Calculations on ordered In0.25Al0.75Sb (R3m, #160) with PBEsol yield a lowest optical-branch frequency at the BZ center (negative for an imaginary mode) of 31.99 cm-1, a lattice thermal conductivity (κxx + κyy + κzz)/3 at 300 K of 13.66 W/m·K, an in-plane (⊥ c) lattice thermal conductivity at 300 K of 15.96 W/m·K and a Tr(κL)/3 at 300 K with zero isotopic mass variance of 13.82 W/m·K.

Calculations on SnPb3CGe3 (P3m1, #156) with PBEsol yield a lowest optical-branch frequency at the BZ center (negative for an imaginary mode) of 20.62 cm-1.

Calculations on Tl4AgBr3I2 (C2/m, #12) with PET-MAD-S 1.6 (machine-learned potential) yield a lowest optical-branch frequency at the BZ center (negative for an imaginary mode) of -27.20 cm-1.

With PET-OMAD-S (machine-learned potential), we obtain for HfZr2Pt3In3 (Amm2, #38) a lowest optical-branch frequency at the BZ center (negative for an imaginary mode) of 69.67 cm-1.

With r2SCAN, we obtain for Ba2SrPbPt2O6 (Cm, #8) ((010) in-plane biaxial strain of +1.6%, no out-of-plane cell relaxation) a lowest optical-branch frequency at the BZ center (negative for an imaginary mode) of 26.08 cm-1.

With GFN1-xTB (tight binding), we obtain for BN (boron nitride) (Fmm2, #42) (shear strain of +5.4% between the [001] and [010] directions) a lowest optical-branch frequency at the BZ center (negative for an imaginary mode) of 636.0 cm-1.

With HSEsol, we obtain for HfAg5 (P4/mmm, #123) a lowest optical-branch frequency at the BZ center (negative for an imaginary mode) of 54.98 cm-1.

Calculations on CsCl-type ruthenium aluminide (-4.5% [111] uniaxial strain, lateral dimensions fixed) with CHGNet 0.3.0 (machine-learned potential) yield a lowest optical-branch frequency at the BZ center (negative for an imaginary mode) of 170.0 cm-1.

With PBEsol, we obtain for Ca3Sc4O9 (R3, #146) a lowest optical-branch frequency at the BZ center (negative for an imaginary mode) of 126.5 cm-1, a relative permittivity εr (electronic contribution, averaged over directions) of 4.324, a static refractive index n(0) averaged over directions of 2.079 and an optical birefringence (extraordinary minus ordinary) of 0.037.

With HSE06, we obtain for Li2Nb2Se3O (P3m1) a lowest optical-branch frequency at the BZ center (negative for an imaginary mode) of -83.89 cm-1.

Calculations on ordered ScIn0.5Ga0.5O3 (P-3m1, #164) (-3% [0001] uniaxial strain) with MACE-MPA-0 (machine-learned potential) yield a lowest optical-branch frequency at the BZ center (negative for an imaginary mode) of 29.09 cm-1.

Calculations on Ca2MgSe3 (P-3m1) with PBEsol yield a lowest optical-branch frequency at the BZ center (negative for an imaginary mode) of 91.09 cm-1, a relative permittivity εr (electronic contribution, averaged over directions) of 6.138, a static refractive index n(0) averaged over directions of 2.478 and an optical birefringence (extraordinary minus ordinary) of 0.005.

With PBEsol, we obtain for Ba5Sb2OS (P4/mmm) a lowest optical-branch frequency at the BZ center (negative for an imaginary mode) of -97.90 cm-1.

Calculations on Hf2CoSn3 (Cmmm, #65) with PBEsol yield a lowest optical-branch frequency at the BZ center (negative for an imaginary mode) of -38.47 cm-1.

Calculations on Li4CaSb2 (R-3m, #166) with PBEsol yield a lowest optical-branch frequency at the BZ center (negative for an imaginary mode) of 68.16 cm-1, a relative permittivity εr (electronic contribution, averaged over directions) of 9.909 and a static refractive index n(0) averaged over directions of 3.148.

With PBEsol, we obtain for BaPb3S4 (Cmmm, #65) (+0.8% [010] uniaxial strain) a lowest optical-branch frequency at the BZ center (negative for an imaginary mode) of -58.04 cm-1.

With HSE06, we obtain for Ba2HfSe4 (I4/mmm, #139) (+1% isotropic strain within the (001) plane) a lowest optical-branch frequency at the BZ center (negative for an imaginary mode) of 12.47 cm-1.

Calculations on AlN (aluminum nitride) (R3m, #160) (-1.6% [0001] uniaxial strain) with PBEsol yield a lowest optical-branch frequency at the BZ center (negative for an imaginary mode) of 138.7 cm-1, a lattice thermal conductivity (κxx + κyy + κzz)/3 at 300 K of 210.8 W/m·K, an in-plane (⊥ c) lattice thermal conductivity at 300 K of 231.9 W/m·K and a Tr(κL)/3 at 300 K with zero isotopic mass variance of 211.1 W/m·K. As measured, unstrained AlN (P63mc) has a thermal conductivity of 170 W/(m K) (packaging ceramic) and a thermal conductivity of 285 W/(m K) (295 K).

Calculations on CdBePH (P3m1) with HSEsol yield a lowest optical-branch frequency at the BZ center (negative for an imaginary mode) of 73.17 cm-1.

Calculations on BaAg2AlSn (Imm2) with PBEsol yield a lowest optical-branch frequency at the BZ center (negative for an imaginary mode) of 46.80 cm-1.

With PET-OMat-S (machine-learned potential), we obtain for ZrNb3C3 (R3m) (at 3 GPa) a lowest optical-branch frequency at the BZ center (negative for an imaginary mode) of 86.72 cm-1.

With PBEsol, we obtain for AgInSeTe (I2_12_12_1, #24) a lowest optical-branch frequency at the BZ center (negative for an imaginary mode) of 26.32 cm-1, a lattice thermal conductivity (κxx + κyy + κzz)/3 at 300 K of 1.484 W/m·K and a Tr(κL)/3 at 300 K with zero isotopic mass variance of 1.487 W/m·K.

Calculations on MgY2Ni9 (R3m, #160) with PBEsol yield a lowest optical-branch frequency at the BZ center (negative for an imaginary mode) of 103.5 cm-1.

Calculations on Ca2CdTeO6 (R3, #146) with r2SCAN yield a lowest optical-branch frequency at the BZ center (negative for an imaginary mode) of 126.3 cm-1, a relative permittivity εr (electronic contribution, averaged over directions) of 3.770, a static refractive index n(0) averaged over directions of 1.942 and an optical birefringence (extraordinary minus ordinary) of -0.024.

With r2SCAN, we obtain for Ag2HgGeS3Te (Cm, #8) ((001) in-plane biaxial strain of +3%, no out-of-plane cell relaxation) a lowest optical-branch frequency at the BZ center (negative for an imaginary mode) of 17.76 cm-1.

Calculations on Al4SiC4 (P6_3mc, #186) with r2SCAN+D3(BJ)-ATM yield a lowest optical-branch frequency at the BZ center (negative for an imaginary mode) of 84.84 cm-1, a relative permittivity εr (electronic contribution, averaged over directions) of 7.102, a static refractive index n(0) averaged over directions of 2.665 and an optical birefringence (extraordinary minus ordinary) of 0.176.

Calculations on SrHg3Ga (I4mm, #107) (+1.5% [100] uniaxial strain, lateral dimensions fixed) with r2SCAN yield a lowest optical-branch frequency at the BZ center (negative for an imaginary mode) of 20.93 cm-1.

With PBEsol, we obtain for BaPtSn3 (I4mm, #107) a lowest optical-branch frequency at the BZ center (negative for an imaginary mode) of 62.29 cm-1.

With PBEsol, we obtain for ordered Ga0.75Al0.25P0.5Sb0.5 (P3m1, #156) a lowest optical-branch frequency at the BZ center (negative for an imaginary mode) of 35.32 cm-1.

Calculations on CoNiCuAl2 (P3m1, #156) (shear strain of +1.5% between the [0001] and [1-100] directions) with r2SCAN yield a lowest optical-branch frequency at the BZ center (negative for an imaginary mode) of 143.1 cm-1.

Calculations on LaOsSi3 (I4mm, #107) (in the LaFeSi3 lattice) with PET-OMat-S (machine-learned potential) yield a lowest optical-branch frequency at the BZ center (negative for an imaginary mode) of 125.3 cm-1.

With r2SCAN, we obtain for Au5Cu (P4/mmm, #123) a lowest optical-branch frequency at the BZ center (negative for an imaginary mode) of 34.21 cm-1.